{"compound": "In₃Ru", "space_group": "P4₂/mnm, tetragonal", "method": "r2SCAN with spin–orbit coupling", "remark": "The undoped crystal's own electrons and holes change the coefficient by 10 μV/K or more up to 10¹⁹ per cm³ at 600 K and up to 10²⁰ at 900 K, and the second set's often at heavier doping and lower temperature too. Those values hang on the gap, and on giving electrons and holes the same relaxation time. HSE06 gives these bands a gap of 0.56 eV", "thermopower of the undoped material at 300 K assuming DOS-proportional scattering [μV K⁻¹]": 478, "thermopower of the undoped material at 600 K assuming DOS-proportional scattering [μV K⁻¹]": 311, "thermopower of the undoped material at 900 K assuming DOS-proportional scattering [μV K⁻¹]": 213}
{"compound": "PaMn₄CuS₈", "space_group": "R3m, rhombohedral", "method": "r2SCAN meta-GGA", "site-resolved magnetic moment (Cu) [Bohr magnetons]": -0.13, "site-resolved magnetic moment (Pa) [Bohr magnetons]": 0.09}
{"compound": "Y3O2(SeO3)2Cl", "space_group": "Pnma", "method": "r2SCAN meta-GGA", "lattice vibrational free energy at 50 K [meV/atom]": 62, "lattice vibrational free energy at 100 K [meV/atom]": 60, "lattice vibrational free energy at 200 K [meV/atom]": 48, "lattice vibrational free energy at 298 K [meV/atom]": 29, "lattice vibrational free energy at 600 K [meV/atom]": -66, "lattice vibrational free energy at 1000 K [meV/atom]": -248}
{"compound": "Sc₂(CN₂)₃ (scandium carbodiimide)", "space_group": "R3̄c, rhombohedral", "system": "substitutional Zr on the Sc site (Zr_Sc)", "method": "r2SCAN with HSE06 band edges", "remark": "further charges may be stable", "(+/-) CTL above the VBM [eV]": 3.65, "(+/-) CTL below the CBM [eV]": 1.01, "(-/2-) CTL above the VBM [eV]": 4.28, "(-/2-) CTL below the CBM [eV]": 0.39}
{"compound": "NpBiLi₂Te₄", "space_group": "P2/m, monoclinic", "method": "HSE06 hybrid DFT", "calculated bandgap energy [eV]": 1.58}
{"compound": "W9SnPt17", "space_group": "Imm2", "method": "HSE06 hybrid DFT", "near-Fermi-level density of states (DOS, window half-width ≈ 0.4 eV) [states/eV per atom]": 0.425}
{"compound": "PdNiCa₂N", "space_group": "P4/mmm, tetragonal", "method": "r2SCAN meta-GGA", "interband contribution to ε_2 at 3 eV": 7.4, "interband contribution to ε_2 at 5 eV": 3.0}
{"compound": "La₄AsTe₂S", "space_group": "P2/m, monoclinic", "method": "r2SCAN+rVV10", "principal component of the electric field gradient at the arsenic site [×10²¹ V/m²]": 0.66, "η of the EFG at As": 0.96, "magnitude of C_Q(As) [MHz]": 4.97, "highest NQR transition frequency for As [MHz]": 2.84, "principal component of the electric field gradient at the sulfur site [×10²¹ V/m²]": -0.34, "η of the EFG at S": 0.15}
{"compound": "K3InSb2", "space_group": "Ibam", "method": "r2SCAN+rVV10", "hull distance [meV/atom]": 0.0, "cohesive energy (E_coh) [eV atom⁻¹]": 2.40, "mass per unit volume [g/cm3]": 3.39, "E_form (SOC) [eV atom⁻¹]": -0.566}
{"compound": "SnSe3", "space_group": "P21/m", "method": "HSE06 with spin–orbit coupling", "thermopower of the undoped material at 300 K assuming DOS-proportional scattering [μV K⁻¹]": 39, "thermopower of the undoped material at 600 K assuming DOS-proportional scattering [μV K⁻¹]": 61, "thermopower of the undoped material at 900 K assuming DOS-proportional scattering [μV K⁻¹]": 66}
{"compound": "OsAc₃Li₂O₉", "space_group": "P3̄m1, trigonal", "system": "189Os Mössbauer spectrum", "method": "r2SCAN meta-GGA", "Os Mössbauer isomer shift with respect to the ¹⁸⁹Ir source [mm/s]": -1.80}
{"compound": "Sb₂O₃ (antimony(III) oxide)", "space_group": "Pccn, orthorhombic", "system": "interstitial Li atom (Liᵢ), in the growth regime where the defect forms most readily", "method": "r2SCAN with HSE06 band edges", "remark": "further charges may be stable", "E_form at the VBM (q = +1) [eV]": -0.80}
{"compound": "NiBaN", "space_group": "P4/mmm, tetragonal", "measured": "NiBaN (Pnma): volume = 19.89 Å³/atom (diffraction)", "method": "r2SCAN meta-GGA", "volume per atom [Å^3/atom]": 19.5}
{"compound": "La₂Ba₃Te₁₀(112) surface", "space_group": "I4/mmm, tetragonal", "method": "r2SCAN+rVV10", "vacuum work function [eV]": 4.31}
{"compound": "PtCoY₂Si₄", "space_group": "Amm2, orthorhombic", "method": "r2SCAN meta-GGA", "real part of the dielectric constant at a wavelength of 633 nm": 2.9, "imaginary part of the dielectric function at 633 nm": 12}
{"compound": "RbTcO2F4", "space_group": "P-421m", "method": "r2SCAN+rVV10", "energy per unit area required to peel a layer from the bulk [meV Å⁻²]": 10.7, "energy of exfoliation [meV/atom]": 21, "ionisation energy of the monolayer [eV]": 9.10, "1L electron affinity [eV]": 6.15}
{"compound": "VY₃O₆", "space_group": "R3̄, rhombohedral", "system": "at 300 kelvin", "method": "r2SCAN+U", "frequency below which phonons contribute 50% of κ_L in 100 nm grains [cm^-1]": 86, "frequency below which phonons contribute 90% of κ_L in 100 nm grains [cm^-1]": 211}
{"compound": "AlPtTh", "space_group": "P6̄2m, hexagonal", "method": "linear response in r2SCAN", "EPC constant λ calculated with r2SCAN": 0.26}
{"compound": "CaAl₂Si₂O₈ (CAS2)", "space_group": "P2₁, monoclinic", "method": "r2SCAN meta-GGA", "elastic stiffness constant C46 [GPa]": 3.8}
{"compound": "Ga₃Cu₁₂Mn", "space_group": "P4/mmm, tetragonal", "method": "r2SCAN meta-GGA", "manganese 3d density of states at the Fermi energy per eV per manganese atom": 0.38, "copper 3d density of states at the Fermi energy per eV per copper atom": 0.093, "gallium 4s density of states at the Fermi energy per eV per gallium atom": 0.068, "gallium 4p density of states at the Fermi energy per eV per gallium atom": 0.45}
{"compound": "IrNi₈S₈", "space_group": "Fm3̄m, cubic", "method": "r2SCAN with spin–orbit coupling", "Ni orbital magnetic moment (spin quantization axis along a) [Bohr magnetons]": 0.015, "Ir orbital magnetic moment (spin quantization axis along a) [Bohr magnetons]": -0.036}
{"compound": "Ga₂Sr₃P₄", "space_group": "C2/c, monoclinic", "method": "r2SCAN shifted to the HSE06 gap", "static refractive index n(0)": 2.86, "ε_inf": 8.16, "refractive index at 589 nm": 3.28, "birefringence Δn at long wavelengths": 0.167, "birefringence at a wavelength of 589 nm": 0.261, "absorption threshold for vertical transitions at α = 1 μm⁻¹ [eV]": 2.31}
{"compound": "GeSi₆C₃", "space_group": "R3m, rhombohedral", "system": "under an applied pressure of 4.5 GPa", "method": "rev-vdW-DF2", "volume per atom [Å^3/atom]": 13.3}
{"compound": "Mg₃GeS₄", "space_group": "Cmmm, orthorhombic", "method": "r2SCAN+rVV10", "net magnetization [μB per atom]": 0.00}
{"compound": "PdRhMg₂", "space_group": "Fm3̄m, cubic", "method": "r2SCAN meta-GGA", "reflectivity at 450 nm [%]": 52, "reflectivity at 550 nm [%]": 58, "reflectivity at 633 nm [%]": 62, "reflectivity at 650 nm [%]": 62}
{"compound": "CeFeGe3", "space_group": "I4mm", "system": "-2% uniaxial strain along [001]", "method": "CHGNet 0.3.0 (machine-learned potential)", "volume per atom [Å^3/atom]": 18.1}
{"compound": "Mn₂TiC", "space_group": "P4/nmm, tetragonal", "method": "r2SCAN meta-GGA", "fractional change in magnetic moment per fractional change in volume": 1.07, "K [GPa]": 128}
{"compound": "Rh₄BaAs₂", "space_group": "P4₂/mnm, tetragonal", "method": "r2SCAN meta-GGA", "interband contribution to ε_2 at 3 eV": 10, "interband contribution to ε_2 at 5 eV": 6.8}
{"compound": "In₂ZnCu", "space_group": "P6₃/mmc, hexagonal", "method": "DFT (PBEsol)", "lowest zone-centre optic mode frequency (negative when imaginary) [cm^-1]": -53.83}
{"compound": "RhHf₆Sb₂", "space_group": "P6̄2m, hexagonal", "method": "r2SCAN meta-GGA", "temperature coefficient of resistance (TCR) at 300 K [% per K]": 0.35, "specific electrical resistance at 77 K [uOhm cm]": 8.7, "resistivity of a 8 nm nanowire along the most favorable of the three axes at 300 K [uOhm cm]": 22, "current-weighted average electron MFP ⟨ℓ⟩ at 300 K [nm]": 4.3, "Drude relaxation time at 300 K [fs]": 9.0, "κ_e (Wiedemann–Franz, 300 K) [W m-1 K-1]": 17}
{"compound": "film of hexagonal C(0001) on InGaAs₂(100) [zincblende (110)]", "method": "r2SCAN+rVV10", "remark": "this method failed a lab check: work of separation", "work per unit area to separate the interface into two free surfaces [J/m²]": 0.258}
{"compound": "YBi15Ti12O48", "space_group": "P1", "method": "r2SCAN meta-GGA", "E(VB) − E(VB−1) [eV]": 0.02}